{"formula": "Y2HfNiCu2Al3", "sg": "Amm2", "xc": "SevenNet-l3i5 (machine-learned potential)", "average volume per atom [Å³/atom]": 18}
{"formula": "In2ZnPbBr6", "sg": "R-3", "xc": "r²SCAN+rVV10", "average volume per atom [Å³/atom]": 32}
{"formula": "Al4NP2Sb", "sg": "P-4m2", "xc": "SevenNet-l3i5 (machine-learned potential)", "average volume per atom [Å³/atom]": 19}
{"formula": "PdNb6Ta", "sg": "I4/mmm", "xc": "AM05", "average volume per atom [Å³/atom]": 17}
{"formula": "TiS2Cl2", "sg": "C2/m", "xc": "r²SCAN+rVV10", "average volume per atom [Å³/atom]": 21}
{"formula": "anti-ThCr2Si2-type Er2BiO2", "sg": "I4/mmm", "xc": "GGA-PBEsol", "average volume per atom [Å³/atom]": 20}
{"formula": "MnCu5Sb", "sg": "P4/mmm", "xc": "GGA-PBEsol", "average volume per atom [Å³/atom]": 14}
{"formula": "CdYLa2", "sg": "P4/mmm", "xc": "r²SCAN+SOC", "average volume per atom [Å³/atom]": 31}
{"formula": "Pu3CaK4O12", "sg": "Im-3m", "xc": "r²SCAN", "average volume per atom [Å³/atom]": 15}
{"formula": "AlNb", "sg": "P4/mmm", "xc": "BLYP", "average volume per atom [Å³/atom]": 17}
{"formula": "Ge3Sn6C", "sg": "R3m", "case": "at 1.5 GPa", "xc": "LDA", "average volume per atom [Å³/atom]": 25}
{"formula": "YLuCr2O8", "sg": "I-4m2", "case": "1 + 1 superlattice", "xc": "r²SCAN", "average volume per atom [Å³/atom]": 13}
{"formula": "Al0.125Sc3.875C3", "sg": "I-43d", "case": "random alloy", "xc": "r²SCAN", "average volume per atom [Å³/atom]": 13}
{"formula": "MoZnTlF6", "sg": "Imma", "xc": "r²SCAN+U", "average volume per atom [Å³/atom]": 17}
{"formula": "Ge3S4Se2", "sg": "P3m1", "xc": "rVV10", "average volume per atom [Å³/atom]": 22}
{"formula": "In5Hf4Zn", "sg": "P4/mmm", "xc": "vdW-DF3-opt2", "average volume per atom [Å³/atom]": 21}
{"formula": "AsSBr", "sg": "P21/m", "xc": "rVV10", "average volume per atom [Å³/atom]": 26}
{"formula": "IrSnSe4", "sg": "P2/m", "xc": "rVV10", "average volume per atom [Å³/atom]": 23}
{"formula": "NaCs2AsCl6", "sg": "Fm-3m", "xc": "r²SCAN+rVV10", "average volume per atom [Å³/atom]": 28}
{"formula": "Lu3PbC", "sg": "Pm-3m", "xc": "PET-OMat-S (machine-learned potential)", "average volume per atom [Å³/atom]": 22}
{"formula": "Al2CdSe4", "sg": "Fd-3m", "experiment": "Al2CdSe4 (I-4): volume 25.20 Å³/atom (diffraction)", "xc": "r²SCAN", "average volume per atom [Å³/atom]": 23}
{"formula": "Ag2Mg7", "sg": "P-3m1", "xc": "r²SCAN", "average volume per atom [Å³/atom]": 20}
{"formula": "RhLaP", "sg": "I4_1md", "xc": "optB88-vdW", "average volume per atom [Å³/atom]": 21}
{"formula": "Pt6CuTa", "sg": "P4/mmm", "xc": "r²SCAN", "average volume per atom [Å³/atom]": 15}
{"formula": "InRuCoZr", "sg": "F-43m", "xc": "r²SCAN", "average volume per atom [Å³/atom]": 16}
{"formula": "CoIrNb", "sg": "P6_3/mmc", "case": "+2.4% uniaxial strain along [11-20]", "xc": "MS-PBEl", "average volume per atom [Å³/atom]": 14}
{"formula": "FeCo2PtN", "sg": "P4/mmm", "case": "+2% biaxial strain in the (001) plane", "xc": "SevenNet-0 (machine-learned potential)", "average volume per atom [Å³/atom]": 11}
{"formula": "RhF4", "sg": "P2_1/c", "xc": "r²SCAN+rVV10", "average volume per atom [Å³/atom]": 12}
{"formula": "Ti3HfC3Si", "sg": "R3m", "xc": "MACE-MPA-0 (machine-learned potential)", "average volume per atom [Å³/atom]": 12}
{"formula": "Li2YAg", "sg": "F-43m", "xc": "r²SCAN", "average volume per atom [Å³/atom]": 21}
{"formula": "SnFe7", "sg": "I4/mmm", "case": "-2% uniaxial strain along [001]", "xc": "PET-OMat-S (machine-learned potential)", "average volume per atom [Å³/atom]": 13}
{"formula": "NiBa2N2", "sg": "I4/mmm", "xc": "r²SCAN", "average volume per atom [Å³/atom]": 21}